RbKSiF6 (space group No. 129) by r²SCAN => optical dielectric constant calculated with r2SCAN 1.88
Na2Ca3I8 (space group R-3m) by r²SCAN => optical dielectric constant calculated with r2SCAN 3.19
perovskite SrGeO3 by r²SCAN => optical dielectric constant calculated with r2SCAN 4.25
KI (space group No. 63) by r²SCAN => optical dielectric constant calculated with r2SCAN 2.96; vs experimental value: KI (Fm-3m): electronic permittivity 2.7
ThNI (space group No. 129) by r²SCAN => optical dielectric constant calculated with r2SCAN 5.70
CuC4N3 (space group P1) by r²SCAN => optical dielectric constant calculated with r2SCAN 3.99
CsTlHfO3 (space group No. 63) by r²SCAN => optical dielectric constant calculated with r2SCAN 3.63
Li4NCl (space group R-3m) by r²SCAN => optical dielectric constant calculated with r2SCAN 3.68
KAuSe (space group No. 63) by r²SCAN => optical dielectric constant calculated with r2SCAN 4.85
CsAu (space group No. 221) by r²SCAN => optical dielectric constant calculated with r2SCAN 5.49
IrSbS (space group No. 31) by r²SCAN => optical dielectric constant calculated with r2SCAN 14.04
CaCl2-type CaBr2 (space group No. 58) by r²SCAN => optical dielectric constant calculated with r2SCAN 3.07
Cs2CaSnBr6 (space group No. 14) by r²SCAN => optical dielectric constant calculated with r2SCAN 3.45
Ba12Cl5F19 (space group P-62m) by r²SCAN => optical dielectric constant calculated with r2SCAN 2.61
PbBi12O20 (space group I23) by r²SCAN => optical dielectric constant calculated with r2SCAN 5.88
MgSnSb2Br4 (space group No. 156) by r²SCAN => optical dielectric constant calculated with r2SCAN 6.49